According to GGA-PBE, Gd2S3-type Sc2O3 (space group Pnma) has a ρ of 4.33 g/cm^3 and an E_coh of 6.89 eV/atom. As measured, Sc2O3 (Ia-3) has a cohesive energy of 7.03 eV per atom (with the zero-point motion left in, extrapolated to 0 K, from enthalpies of formation and atomisation). As measured, Sc2O3 (cubic, Ia-3) has a density of 3.864 g/cm³ (298 K). At the r2SCAN+rVV10 level, RbFeF₃ (space group R3̄m) shows a ρ of 4.48 g/cm^3, an energy relative to competing phases of 33 meV atom⁻¹ and an E_coh of 4.37 eV/atom. According to r2SCAN+U, CrTiO₄ (space group Pmn2₁) has a ρ of 4.54 g/cm^3, an energy relative to competing phases of 27 meV atom⁻¹ and a DOS(EF) of 0.09 per eV per atom. According to GGA-PBE, LaAuTe (space group P6̄2m) has a ρ of 8.36 g/cm^3, an E_coh of 4.20 eV/atom and a DOS(EF) of 0.06 per eV per atom. According to GGA-PBEsol, half-Heusler TaRuSb has a ρ of 11.68 g/cm^3, a ⟨dNN⟩ of 2.651 Å, an a of 6.123 Å and an average of the 4 shortest interatomic distances from the Ta site of 2.651 Å. Measurements on TaRuSb (F-43m) find a = 6.135 Å (experimental value quoted from Evers et al.). At the GGA-PBE level, ScVBi (space group I4/mmm) shows a ρ of 8.04 g/cm^3, an energy relative to competing phases of 272 meV atom⁻¹, an E_coh of 4.19 eV/atom and a DOS(EF) of 0.93 per eV per atom. According to GGA-PBE, Mn2CrCo (space group Pmm2) has a ρ of 8.512 g/cm^3, a ⟨dNN⟩ of 2.462 Å, an a of 2.475 Å, a b-axis length of 4.015 Å, a lattice parameter c of 4.335 Å and an average of the 12 shortest interatomic distances from the Cr site of 2.479 Å. According to r²SCAN, KNi₂(PO₄)₂ (space group R3̄) has a ρ of 3.52 g/cm^3, an E_coh of 5.01 eV/atom and a DOS(EF) of 0.26 per eV per atom. According to r2SCAN+rVV10, ThOCl₂ (space group P2₁/m) has a ρ of 6.19 g/cm^3, an energy relative to competing phases of -23 meV atom⁻¹ and an E_coh of 6.19 eV/atom. According to GGA-PBEsol, Na2ZrF6 (space group Pmn21) has a ρ of 3.52 g/cm^3. According to r²SCAN, CaInF₃ (space group R3m) has a ρ of 4.01 g/cm^3, an energy relative to competing phases of 104 meV atom⁻¹ and an E_coh of 4.62 eV/atom. According to r2SCAN+D3, CsBa₂AsH₂ (space group P3̄m1) has a ρ of 4.19 g/cm^3 and an energy relative to competing phases of 71 meV atom⁻¹. According to r2SCAN+rVV10, Sr4N2Cl5 (space group Immm) has a ρ of 3.45 g/cm^3, an energy relative to competing phases of 25 meV atom⁻¹ and an E_coh of 4.41 eV/atom. At the r²SCAN level, ScAuGa (space group P6̄2m) shows a ρ of 9.48 g/cm^3, an E_coh of 4.23 eV/atom and a DOS(EF) of 0.22 per eV per atom. According to r²SCAN, Rb₃AsSe₄ (space group R3c) has a ρ of 3.79 g/cm^3, an energy relative to competing phases of 25 meV atom⁻¹ and an E_coh of 2.87 eV/atom. At the r2SCAN+U level, NaCoF₄ (space group P2₁/c) shows a ρ of 3.50 g/cm^3 and an energy relative to competing phases of -35 meV atom⁻¹. According to r²SCAN, LaCu₃Ga₄O₁₂ (space group C2/m) has a ρ of 5.45 g/cm^3, an energy relative to competing phases of 46 meV atom⁻¹ and an E_coh of 4.78 eV/atom. At the r2SCAN+rVV10 level, RbHgS (space group C2/c) shows a ρ of 5.04 g/cm^3 and an E_coh of 2.28 eV/atom. At the r²SCAN level, monoclinic NiP₂ (space group C2/c) shows a ρ of 4.55 g/cm^3, an energy relative to competing phases of 20 meV atom⁻¹ and an E_coh of 4.22 eV/atom. As measured, it has a density of 4.62 g/cm³. According to r²SCAN, W₃Tc (space group Fm3̄m) has a ρ of 17.38 g/cm^3, an energy relative to competing phases of 49 meV atom⁻¹, an E_coh of 7.49 eV/atom and a DOS(EF) of 0.72 per eV per atom. At the r2SCAN+U level, La2MnSiF4 (space group P4/nmm) shows a ρ of 5.83 g/cm^3 and a DOS(EF) of 0.018 per eV per atom. According to r2SCAN+rVV10, AgNbBr₆ (space group R3̄) has a ρ of 5.04 g/cm^3, an energy relative to competing phases of 16 meV atom⁻¹ and an E_coh of 3.20 eV/atom. At the r²SCAN level, MgNb₂B₄ (space group Immm) shows a ρ of 5.70 g/cm^3, an energy relative to competing phases of 171 meV atom⁻¹, an E_coh of 6.11 eV/atom and a DOS(EF) of 0.31 per eV per atom. At the r²SCAN level, Li₃Pd₃InGe₅ (space group Pbam) shows a ρ of 6.93 g/cm^3, an energy relative to competing phases of 44 meV atom⁻¹, an E_coh of 3.62 eV/atom and a DOS(EF) of 0.22 per eV per atom. At the r2SCAN+rVV10 level, NaLiTiS₃ (space group Cm) shows a ρ of 2.61 g/cm^3, an energy relative to competing phases of 36 meV atom⁻¹ and an E_coh of 4.32 eV/atom. At the LDA level, Na₂Ta₂S₅O (space group I4/mmm) shows a ρ of 4.975 g/cm^3, a ⟨dNN⟩ of 2.413 Å, an a of 6.773 Å, a lattice parameter c of 8.501 Å, an avg. distance from O to its 2 NNs of 1.932 Å and an avg. distance from S to its 2 NNs of 2.386 Å. At the r²SCAN level, CrH₂ (space group I4/mmm) shows a ρ of 4.45 g/cm^3, an E_coh of 2.72 eV/atom and a DOS(EF) of 0.18 per eV per atom. According to GGA-PBEsol, Sc₆FeZn₂ (space group I4/mmm) has a ρ of 4.35 g/cm^3 and a DOS(EF) of 1.09 per eV per atom. According to r²SCAN, ScPS (space group Pnma) has a ρ of 3.51 g/cm^3, an energy relative to competing phases of 83 meV atom⁻¹, an E_coh of 4.97 eV/atom and a DOS(EF) of 0.04 per eV per atom. According to r²SCAN, LaTcRh₂Si₂ (space group Cmmm) has a ρ of 8.21 g/cm^3, an E_coh of 5.93 eV/atom and a DOS(EF) of 0.501 per eV per atom. According to r²SCAN, TaReSi (space group P6̄2m) has a ρ of 14.84 g/cm^3, an energy relative to competing phases of 22 meV atom⁻¹, an E_coh of 7.25 eV/atom and a DOS(EF) of 0.73 per eV per atom. At the GGA-PBE level, Y₂Te₃ (space group P3̄m1) shows a ρ of 4.90 g/cm^3, an energy relative to competing phases of 66 meV atom⁻¹ and an E_coh of 4.51 eV/atom.